| crystal | space group | theory | volume [Å³/atom] | experiment |
|---|---|---|---|---|
| NaHgAs | P21/m | r²SCAN+rVV10 | 25.9 | - |
| Sc₃Ge₂ | P6₃/mmc | r²SCAN | 19.9 | - |
| Ra₂SH₂ | I4/mmm | vdW-DF2 | 26.9 | - |
| BaNiZn₄ | Immm | r²SCAN | 20.8 | - |
| RbCeHgO₃ | Pmmn | r²SCAN | 19.0 | - |
| HoFe₂Si₂ | I4/mmm | r²SCAN | 15.4 | - |
| Cu2MgSiS4 | Pmn21 | PBEsol | 18.3 | volume = 18.83 Å³/atom (293 K, diffraction) |
| Sc₆P₃TeS₂ | C2/m | r²SCAN | 19.6 | - |
| C₁₀H₁₄Cl₂N₄OZn | P1̄ | r²SCAN+rVV10 | 10.3 | - |
| SrSbO₂Te | Cmcm | r²SCAN | 22.8 | - |
| BaTi₅GaN₂ | P1̄ | r²SCAN | 18.1 | - |
| Pd₃Ge₂ | Cmcm | r²SCAN | 15.8 | - |